PET-OMat-S (machine-learned potential) gives Ga2S2Se in Cc (biaxially strained by -1% in the (001) plane) a lowest zone-centre optic mode frequency (negative when imaginary) of 61.95 1/cm.
HSE gives Cu3Ta in P63/mmc a lowest zone-centre optic mode frequency (negative when imaginary) of -48.87 1/cm.
GGA-PBEsol gives AuTa2Si in P4/mmm a lowest zone-centre optic mode frequency (negative when imaginary) of 92.81 1/cm.
GGA-PBEsol gives Sn2Hf in Cmcm (-2.25% equibiaxial strain in (001), other strain components zero) a lowest zone-centre optic mode frequency (negative when imaginary) of 68.37 1/cm.
r²SCAN gives Ni5Zr in Cmmm (+1.6% axial strain along [010] at fixed cross-section) a lowest zone-centre optic mode frequency (negative when imaginary) of 132.0 1/cm.
PET-OMAD-S (machine-learned potential) predicts that Zn3AuPd2 in P4/mmm (biaxially strained by +0.5% in the (001) plane) has a lowest zone-centre optic mode frequency (negative when imaginary) of 61.95 1/cm.
GGA-PBEsol predicts that ZnTe in F-43m (uniaxial [111] strain of +1.5%) has a lowest zone-centre optic mode frequency (negative when imaginary) of 176.4 1/cm, a directionally averaged lattice thermal conductivity κ_L at 300 K of 20.83 W/(m·K), an in-plane (⊥ c) lattice thermal conductivity at 300 K of 20.84 W/(m·K), a c-axis component of the lattice thermal conductivity tensor at 300 K of 20.80 W/(m·K) and a κ_l,avg (300 K, no isotope scattering) of 21.88 W/(m·K). Experiment gives unstrained ZnTe (F-43m) a thermal conductivity of 18 W/(m K) (300 K) and a thermal conductivity of 0.18 W/(cm K) (300 K, lattice part). Experiment gives unstrained ZnTe (cubic, F-43m) a thermal conductivity of 0.18 W/(cm K), or 18 W/(m K) (300 K).
MACE-MPA-0 (machine-learned potential) predicts that ScTiNO2 in I212121 has a lowest zone-centre optic mode frequency (negative when imaginary) of -168.2 1/cm.
GGA-PBEsol predicts that SnPbGe3Si3 in Pm (-2% biaxial strain in the (001) plane) has a lowest zone-centre optic mode frequency (negative when imaginary) of 34.75 1/cm.
GGA-PBEsol gives CuIn2AsSe2 in I-4m2 a lowest zone-centre optic mode frequency (negative when imaginary) of 44.98 1/cm.
HSE predicts that Pb2Sn2SeTe3 in R3m (+1% biaxial strain in the (0001) plane, other dimensions held) has a lowest zone-centre optic mode frequency (negative when imaginary) of -29.42 1/cm.
GGA-PBEsol gives AlScCs2Te4 in C2 (+3% equibiaxial strain in (001), other strain components zero) a lowest zone-centre optic mode frequency (negative when imaginary) of 19.25 1/cm, a mean electronic dielectric constant ε_∞ of 4.737 and a directionally averaged long-wavelength refractive index of 2.176.
r²SCAN predicts that Cs2ZrCl6 in P-3m1 has a lowest zone-centre optic mode frequency (negative when imaginary) of 43.44 1/cm.
r²SCAN predicts that AgMg2GaS4 in I-42m has a lowest zone-centre optic mode frequency (negative when imaginary) of 60.87 1/cm, a directionally averaged lattice thermal conductivity κ_L at 300 K of 3.627 W/(m·K), an in-plane (⊥ c) lattice thermal conductivity at 300 K of 3.799 W/(m·K), a c-axis component of the lattice thermal conductivity tensor at 300 K of 3.284 W/(m·K) and a κ_l,avg (300 K, no isotope scattering) of 3.666 W/(m·K).
DFT-LDA gives CdHgSSe in P63mc a lowest zone-centre optic mode frequency (negative when imaginary) of 21.24 1/cm.
r²SCAN predicts that Ge2N2O in Cmc21 (+2% uniaxial strain along [010], other dimensions held) has a lowest zone-centre optic mode frequency (negative when imaginary) of 143.8 1/cm, a mean electronic dielectric constant ε_∞ of 3.830 and a directionally averaged long-wavelength refractive index of 1.957. Measurements on Ge2N2O (phase not stated) find a refractive index of 1.8 (film, GeO2 layer nitrided by long ammonia anneal).
GGA-PBEsol predicts that Cr4NbHf in F-43m (biaxially strained by -1.5% in the (110) plane) has a lowest zone-centre optic mode frequency (negative when imaginary) of 173.0 1/cm.
MACE-MPA-0 (machine-learned potential) gives YScZn6 in P4/mmm a lowest zone-centre optic mode frequency (negative when imaginary) of 15.75 1/cm.
MACE-MPA-0 (machine-learned potential) predicts that Bi2MgSrNa2 in P-4m2 has a lowest zone-centre optic mode frequency (negative when imaginary) of 40.62 1/cm.
SevenNet-l3i5 (machine-learned potential) gives Pt6MnFe5 in Immm (remark: not the ground state) a lowest zone-centre optic mode frequency (negative when imaginary) of -47.87 1/cm.
r²SCAN predicts that GaAg2BiS4 in I-4 has a lowest zone-centre optic mode frequency (negative when imaginary) of 19.19 1/cm.
SevenNet-0+D3(BJ) (machine-learned potential) predicts that C5H7N3O3 in P21/c has a lowest zone-centre optic mode frequency (negative when imaginary) of 27.83 1/cm.
HSE gives Ir3In2Al in P4/mmm (+3.6% biaxial strain in the (001) plane, other dimensions held) a lowest zone-centre optic mode frequency (negative when imaginary) of 49.74 1/cm.
PET-OMat-S (machine-learned potential) predicts that CoFeSrSi2 in I-4m2 (biaxially strained by +2.25% in the (001) plane) has a lowest zone-centre optic mode frequency (negative when imaginary) of 141.1 1/cm.
MACE-MPA-0 (machine-learned potential) predicts that In4AlSb5 in R3m has a lowest zone-centre optic mode frequency (negative when imaginary) of 25.31 1/cm.
PET-OMat-S (machine-learned potential) gives Cu4ZrMg3 in Im-3m a lowest zone-centre optic mode frequency (negative when imaginary) of -35.73 1/cm.
r²SCAN gives RhZrAs in F-43m a lowest zone-centre optic mode frequency (negative when imaginary) of 192.2 1/cm, a mean electronic dielectric constant ε_∞ of 15.40, a directionally averaged lattice thermal conductivity κ_L at 300 K of 22.75 W/(m·K), a κ_l,avg (300 K, no isotope scattering) of 23.36 W/(m·K), a directionally averaged long-wavelength refractive index of 3.924 and an optical birefringence (extraordinary minus ordinary) of 0.000.
HSE predicts that NaAg4Cl5 in I4/mmm has a lowest zone-centre optic mode frequency (negative when imaginary) of 25.01 1/cm.
DFT-LDA gives H4SnAs2F2 in C2/m a lowest zone-centre optic mode frequency (negative when imaginary) of 49.66 1/cm.
HSE predicts that NbZrN2 in P4/mmm has a lowest zone-centre optic mode frequency (negative when imaginary) of 138.2 1/cm.
HISS predicts that ThBaF6 in Fm-3m has a lowest zone-centre optic mode frequency (negative when imaginary) of 34.79 1/cm.
r²SCAN gives Ag4NaBr5 in I4/mmm (biaxially strained by +1.6% in the (001) plane) a lowest zone-centre optic mode frequency (negative when imaginary) of 20.91 1/cm.